crystal  space group  system  method  remark  calculated band gap Eg [eV]  measured
YCoGa3  Pnma  -  r2SCAN  -  0.00  -
CPONCl2  P2_1/c  -  HSE06  -  4.85  -
Zr2Pt2GaSb  I-42d  under uniaxial strain of +2.4% in the [110] direction  HSE06  -  1.28  -
Fe2Cu4InGa  P4/mmm  on the lattice of Fe2Rh4InGa  r2SCAN  -  0.00  -
rubidium hexafluorohafnate  P4_2/mnm  -  HSE06  -  8.81  -
Au3Ag4  Immm  -  HSE06  -  0.00  -
Zr2AgAl  Pmm2  -  HSE06  -  0.00  -
WZnAl2 (100) surface  I-4m2  5.5 Å slab  HSE06  -  0.00  -
MnNbVO6  Pca2_1  -  HSE06  -  2.10  -
Y3Ag3TiS8  R-3m  -  HSE06  -  1.71  -
BaGa2Te4  P4/nbm  -  HISS  -  1.53  -
Al4PAs2Sb  R3m  [0001] axis strained by +3%, remaining dimensions unchanged  PBE0  -  1.68  -
HgTl2PbBr4  C2/m  (100) in-plane biaxial strain of -1.5%, no out-of-plane cell relaxation  HSE06  -  2.23  -
Sr2Sc2(B2O5)(BO3)2  P-1  -  HSE06  -  6.47  -
CrOCl  Pmmn  -  HSE06  -  3.40  band gap = 3.2 eV
SrB2Se4  Cc  -  r2SCAN  -  2.51  -
CoBr2  P-3m1  on the r2SCAN+U+rVV10 structure  G0W0@r2SCAN  -  2.91  CoBr2 (P-3m1): band gap = 3.0 eV (film, 1 layer, scanning tunnelling spectroscopy)
Zn2Sn2AsP3  C2  -  HSE06  -  1.40  -
C22H24O4  P-1  -  HSE06+D3(BJ)  doubtful: the cell isn't fully relaxed  3.53  -
2H-YCuO2  -  (10-10) in-plane biaxial strain of +1.6%, no out-of-plane cell relaxation  vdW-DF3-opt1  -  2.62  unstrained YCuO2 (phase not stated): optical gap = 3.5 eV
zirconium triselenide  P2_1/m  [001] axis strained by +1.6%, remaining dimensions unchanged  rev-vdW-DF2  doubtful: the gap is so narrow that the bands may be crossed or inverted  0.11  unstrained ZrSe3 (ZrSe3 type, P21/m): optical gap = 1.2 eV (optical absorption)
zinc-blende AlAs  F-43m  -  DD-r2SCANH  -  2.29  band gap = 2.17 eV (300 K)
YHfSnN3  P2_1/m  -  r2SCAN+rVV10  -  1.35  -
FePtAs6  C2/m  -  TPSSh  doubtful  0.28  -
InGa3P3Sb  P3m1  at 3 GPa  SOGGA  -  0.00  -
InGa4P4Sb  Cm  -  GW (G0W0@r2SCAN)  -  1.62  -
ScSbSe  P4/nmm  -  HSE06  -  0.00  -
ordered GaSe0.75S0.25  C2/m  free-standing 2D crystal, 3-layer  r2SCAN+rVV10  -  1.89  -
LiAlTe2  I-42d  -  G0W0 with spin-orbit coupling  -  3.53  -
Ba4TiSn2RuO12  R-3m  -  HSE06  -  2.29  -
C8H12N2NiO4S  Pmc2_1  -  HSE06  -  4.99  -
ZrAgAl (10-10) surface  P-62m  5.9 Å slab  r2SCAN+SOC  -  0.00  -